Simulation summary

compound & space group & case & method & remark & result & expt. \\
\hline
Au5 Ba2 Ge1 & Imm2, no. 44 & - & DFT-r2SCAN & - & germanium 4p occupation number per atom 3.4; centre of gravity of the occupied Ge 4p states with respect to the Fermi energy -3.51 eV & - \\
Y2Ir3Ge & P63/mmc & - & DFT-r2SCAN & - & color coordinate L* 76; colour parameter a* -1; CIE 1976 b* coordinate -5; metric chroma C*ab 5 & - \\
La3 Pt1 Si2 & Pnma, no. 62 & - & DFT-r2SCAN & - & mean Bader effective charge QB of La 1.38 e; mean Bader effective charge QB of Pt -1.62 e; mean Bader effective charge QB of Si -1.26 e & - \\
hexagonal LaSeF(0001)/cubic AlAs(111)A stack, coincidence cell 3 & - & - & r2SCAN+rVV10 with HSE06 band edges & - & hole barrier from LaSeF into AlAs -0.659 eV; electron barrier from AlAs into LaSeF -0.191 eV & - \\
Ba6Sc2Ti4O17 & P63/mmc & - & DFT-r2SCAN & - & electron eff. mass (ab plane) 2.1 m_0; effective mass of electrons along the crystallographic c axis 34 m_0 & - \\
Au3 Pb4 Th3 & I-43d, no. 220 & - & DFT-r2SCAN & - & closest Au–Pb contact distance 2.90 angstrom; closest Th–Au contact distance 3.12 angstrom & - \\
Cu1 Hf1 Ti1 & P6_3/mmc, no. 194 & (10-12) face & DFT-r2SCAN & - & work function 3.93 eV & - \\
Ba1 Sb2 Zn2 & Pnma, no. 62 & hole carriers & HSE06 + SOC & - & thermoelectric power at 600 K and a carrier density of 1e+18 cm⁻³ -48 μV/K; thermoelectric power at 600 K and a carrier density of 1e+19 cm⁻³ 14 μV/K; thermoelectric power at 600 K and a carrier density of 1e+20 cm⁻³ 110 μV/K & - \\
Ga2 In2 Sn1 & C2/m, no. 12 & - & DFT-r2SCAN & - & hyperbolic spectral bandwidth Δ(ħω) 0.00 eV; average interband ε₂ between 800 and 2500 nm 77 & - \\
Fr2 O12 Sr1 V4 & P4/mmm, no. 123 & at T = 300 K & r2SCAN+U & - & CV/V 1.68 MJ/(m³ K) & - \\
La2AuGaAl6 & P4mm & - & DFT-r2SCAN & - & ρλ along the worst axis 59.9 ×10⁻¹⁶ Ω m² & - \\
Cl8 Cs2 Tl1 U1 & P2/m, no. 10 & - & r2SCAN+U & - & magnetization M 0.08 Bohr magnetons per atom & - \\
BaSi/Si(100) interface & - & - & r2SCAN with HSE06 band edges & - & n-SBH 0.427 eV; p-SBH 0.692 eV & - \\
Pd1 V5 & Cmmm, no. 65 & - & DFT-r2SCAN & - & mass density 7.37 g/cm^3 & - \\
AgAuSn2 & P4/mmm & - & WC & - & average volume per atom 21.3 A^3/atom & - \\
Cr2 Mn1 V5 & I4/mmm, no. 139 & constrained to the TiV5Cr2 lattice & DFT-r2SCAN & doubtful & average nearest-neighbor distance ⟨dNN⟩ 2.571 angstrom; ⟨d⟩ from the Mn site to its 8 NNs 2.571 angstrom & - \\
Mn1 Pt1 Rh3 & P2_1/m, no. 11 & (010) face, film 3.8 angstroms in thickness & PBEsol+DMFT & not the ground state & largest local d moment surviving at long times in the paramagnet 4.038 μB; largest instantaneous d-electron local moment 4.128 μB & - \\
F5 Mo1 O1 Te2 & P-1, no. 2 & - & DD-r2SCANH with spin-orbit coupling & - & calculated energy gap 2.54 eV & - \\
Bi1 Ca1 S1 Se1 & R3m, no. 160 & - & DFT-PBEsol & - & near-Fermi-level density of states (DOS, window half-width ≈ 0.2 eV) 0.563 states/eV per atom; mean Fermi velocity ⟨vF⟩ 4.208 10⁵ m/s & - \\
Ba1 O6 W2 & C2/m, no. 12 & - & r2SCAN+U & - & density of states effective mass for electrons 6.9 m_0; Nc at room temperature 4.6e+20 cm⁻³; separation between the lowest conduction band and the next one of the same spin 0.38 eV; separation between the spin-up and spin-down conduction band minima 0.60 eV; effective mass of a hole (m*h) 4.4 m_0; hole density-of-states effective mass 5.0 m_0 & - \\
Ge2 Te1 Zr5 & I4/mcm, no. 140 & - & DFT-r2SCAN & - & calculated energy gap 0.00 eV & - \\
antiperovskite Co3CuN & - & - & TASK & - & magnetization M 1.01 Bohr magnetons per atom & - \\
LiO2Cl & Cmcm & at 1 GPa & r2SCAN+rVV10 & - & calculated Eg^dir 3.564 eV & - \\
Sc3HfPd4 & R-3m & - & DFT-r2SCAN & - & G 40.0 GPa; E-modulus 109 GPa; ν 0.36; mass density 8.50 g/cm^3; bulk modulus 125 GPa; elastic anisotropy index Aᵁ 0.03 & - \\
Al2 As2 In1 N1 & P3m1, no. 156 & +1.5% equibiaxial strain in (0001) & DFT-PBEsol & - & average volume per atom 20.5 A^3/atom & - \\
orthorhombic RbO(011)/cubic Mg2Ge(110) stack & - & - & r2SCAN+rVV10 with HSE06 band edges & - & hole barrier from RbO into Mg2Ge -0.24 eV; electron barrier from Mg2Ge into RbO 2.84 eV & - \\
Pd1 Y2 Zn1 & P4/mmm, no. 123 & - & DFT-r2SCAN & - & absorption cross section per unit volume of a small sphere in water from 400 to 700 nm 26 μm²/μm³; absorption cross section per unit volume of a small sphere in water from 700 to 1350 nm 8.1 μm²/μm³ & - \\
Ag2 F9 Fe1 Rb3 & P-3m1, no. 164 & - & DFT-HSE06 & - & calculated bandgap Eg for a single spin orientation 3.47 eV & - \\
Cu15 O32 V9 & C2/m, no. 12 & - & DFT-r2SCAN & - & maximum local moment m_max 1.51 μB; magnetization 0.08 T; spin polarization ratio at the Fermi energy (absolute value) 100 %; FM stabilisation energy against the most favourable competing order -5 meV per magnetic atom & - \\
Cr3 Ga1 Se8 Zn2 & R-3m, no. 166 & - & DFT-r2SCAN & - & barycentre of the filled part of the Cr 3d band referenced to the valence band edge Ev -2.09 eV; selenium 4p occupation number per atom 4.7; barycentre of the filled part of the Se 4p band referenced to the valence band edge Ev -2.72 eV & - \\
thiospinel CoRh2S4 & Fd-3m, no. 227 & (110) face, S-terminated, with Rh beneath, from the bulk band edges & DFT-r2SCAN & - & surface ionization energy 5.36 eV & - \\
spinel manganese chromite & - & - & DFT-r2SCAN & - & bulk modulus K 189 GPa & bulk modulus 199.2 GPa (powder, synchrotron XRD in diamond-anvil cell to 9 GPa) \\